First-principles data

LaVSi in P4/nmm, #129 | DFT (r2SCAN) | logarithmic volume derivative of the magnetic moment: 1.89 | B: 47.9 GPa
Cu3FeSe4 in Pmn2_1, #31 | DFT (r2SCAN) | logarithmic volume derivative of the magnetic moment: 0.69 | B: 70.4 GPa
Sr5InAl2 in I4/mcm | DFT (r2SCAN) | logarithmic volume derivative of the magnetic moment: -0.01 | B: 24.2 GPa
GdMgPt in P-62m, #189 | DFT (r2SCAN) | logarithmic volume derivative of the magnetic moment: 0.03 | B: 88.3 GPa
Nb3VMn4 in P4/mmm, #123 | DFT (r2SCAN) | logarithmic volume derivative of the magnetic moment: 2.23 | B: 138 GPa
V7Mo3Cr2 in I4/mmm, #139 | DFT (r2SCAN) | logarithmic volume derivative of the magnetic moment: 9.16 | B: 165 GPa
Y4Sn2Sb in I-42d | DFT (r2SCAN) | logarithmic volume derivative of the magnetic moment: 0.47 | B: 65.1 GPa
Cr2P4O13 in P2_1/c, #14 | r²SCAN+U | logarithmic volume derivative of the magnetic moment: 0.03 | B: 68.9 GPa
CaGaTeO6 in P-31c, #163 | DFT (r2SCAN) | logarithmic volume derivative of the magnetic moment: 0.09 | B: 96.3 GPa
NbFePd4 in Cmmm | DFT (r2SCAN) | logarithmic volume derivative of the magnetic moment: 0.58 | B: 180 GPa
Fe5Co6Si in Immm | DFT (r2SCAN) | logarithmic volume derivative of the magnetic moment: 0.40 | B: 202 GPa
Ba2YMoO6 in C2/m, #12 | r²SCAN+U | logarithmic volume derivative of the magnetic moment: 0.39 | B: 143 GPa
ScMg5Ag4 in P4/mmm | DFT (r2SCAN) | logarithmic volume derivative of the magnetic moment: 1.95 | B: 63.8 GPa
CuNiCr4Se8 in F-43m, #216 | DFT (r2SCAN) | logarithmic volume derivative of the magnetic moment: 0.66 | B: 78.9 GPa
LuMn6Sn6 in P6/mmm, #191 | DFT (r2SCAN) | logarithmic volume derivative of the magnetic moment: 0.93 | B: 64.0 GPa
SrLa2Au in P4mm, #99 | DFT (r2SCAN) | logarithmic volume derivative of the magnetic moment: 2.67 | B: 25.1 GPa
Ba2ScSnO6 in Fm-3m, #225 | DFT (r2SCAN) | logarithmic volume derivative of the magnetic moment: 0.28
MnCoAs2 in Pmc2_1, #26 | DFT (r2SCAN) | logarithmic volume derivative of the magnetic moment: 1.53 | B: 86.8 GPa
Ti5VRh6 in Immm, #71 | DFT (r2SCAN) | logarithmic volume derivative of the magnetic moment: 2.46 | B: 204 GPa
La4NiAu in P2_1/m, #11 | DFT (r2SCAN) | logarithmic volume derivative of the magnetic moment: 5.35 | B: 34.0 GPa
BaSr7MnTi7O24 in R3m, #160 | r²SCAN+U | logarithmic volume derivative of the magnetic moment: 0.43 | B: 174 GPa
Ba2CuFe2F14 in C2/c, #15 | r²SCAN+U | logarithmic volume derivative of the magnetic moment: -0.06 | B: 36.2 GPa
RhPd4Pt3 in Pmm2 | DFT (r2SCAN) | logarithmic volume derivative of the magnetic moment: 3.18 | B: 216 GPa
Y2IrAl3 in P63/mmc | DFT (r2SCAN) | logarithmic volume derivative of the magnetic moment: 1.10 | B: 111 GPa
Hf2CrPt in P4/mmm, #123 | DFT (r2SCAN) | logarithmic volume derivative of the magnetic moment: 4.09 | B: 164 GPa
Hf4NiZn3 in P4/mmm, #123 | DFT (r2SCAN) | logarithmic volume derivative of the magnetic moment: 2.67 | B: 130 GPa
Eu4Ir in I4_1/amd, #141 | DFT (r2SCAN) | logarithmic volume derivative of the magnetic moment: -0.04 | B: 25.6 GPa
ScCo2Sb in Fm-3m, #225 | DFT (r2SCAN) | logarithmic volume derivative of the magnetic moment: 1.12 | B: 147 GPa
HfTi2Te4 in C2/m | r²SCAN+rVV10 | logarithmic volume derivative of the magnetic moment: 2.98 | B: 54.0 GPa
FeCo3Ge in Cmcm | DFT (r2SCAN) | logarithmic volume derivative of the magnetic moment: 0.70 | B: 189 GPa
FeCo in Fd-3m | DFT (r2SCAN) | logarithmic volume derivative of the magnetic moment: 0.39 | B: 201 GPa [experiment: FeCo (Pm-3m): bulk modulus = 188 GPa (300 K)]
MnFe2SnC in C2/m | DFT (r2SCAN) | logarithmic volume derivative of the magnetic moment: 1.04 | B: 129 GPa